First-principles data

Crystal	Symmetry	Case	Functional	Remark	Result	experimental value
Sr2Au4Ga3Si	P-4m2	-	DFT-r2SCAN	-	stiffness matrix element C11 126 GPa; stiffness matrix element C12 38.5 GPa; stiffness matrix element C13 69.9 GPa; stiffness matrix element C33 119 GPa; stiffness matrix element C44 32.0 GPa; stiffness matrix element C66 19.7 GPa	-
NiCoSe₂	#166	-	DFT-HSE06	-	formation enthalpy -0.27 eV per atom	-
elemental lead	#139	-	DFT-HSE06	-	average volume per atom 30.9 Å³/atom	Pb (Fm-3m): volume 30.32 Å³/atom (diffraction)
P63/mmc AgAlO2(10-10) on I-42d CuGaSe2(101)	-	-	r2SCAN+rVV10	-	interface separation energy 0.650 J/m2; minimum atom–atom distance between film and substrate 1.90 Å; interface dipole -0.828 eV	-
MnCrSnO₆	#102	-	r2SCAN+U shifted to the HSE06 gap	-	calculated absorption onset relative to the band gap 0.10 eV; direct optical absorption onset E_onset at 10 μm⁻¹ 2.36 eV; direct contribution to the absorption coefficient at 589 nm 0.00 per μm; limiting efficiency of a 0.5-micrometre-thick solar cell based on the direct absorption spectrum 15.3 %	-
Mo₂Rh₂Pt₅(1 0 0) slab	#12	12.4 Å film	DFT-HSE06	doubtful: it includes the strain energy of another functional's geometry	surface energy σ 2.31 J/m2	-
Sc₃Co₂RuSn₃	#189	99Ru Mössbauer spectrum	DFT-r2SCAN	-	chemical isomer shift of Ru relative to ruthenium metal -0.53 mm/s; signed quadrupole coupling constant (QCC) of Ru 1.35 mm/s; EFG tensor eigenvalue V_zz for Ru 17.4 ×10²¹ V/m²; electric field gradient asymmetry η at the ruthenium nucleus 0.03	-
Tc₃Pd	#194	-	DFT-r2SCAN	-	formation enthalpy -0.09 eV per atom	-
La₃ReO₈	#63	electron carriers	HSE06 with spin–orbit coupling	-	thermopower at 600 K for a doping level of 1e+18 cm⁻³ -732 μV K⁻¹; thermopower at 600 K for a doping level of 1e+19 cm⁻³ -534 μV K⁻¹; thermopower at 600 K for a doping level of 1e+20 cm⁻³ -335 μV K⁻¹; thermopower at 600 K for a doping level of 1e+21 cm⁻³ -139 μV K⁻¹	-
Sr₂CrHfO₆	#87	-	DFT-HSE06	-	largest absolute integrated magnetization in any Cr atomic sphere 1.67 Bohr magnetons	-
Y₈P₃Te₄S	#166	-	r2SCAN+rVV10	-	average volume per atom 25.5 Å³/atom	-
Na4Sc3MoO8	R-3m	-	r2SCAN+U	-	average volume per atom 11.7 Å³/atom	-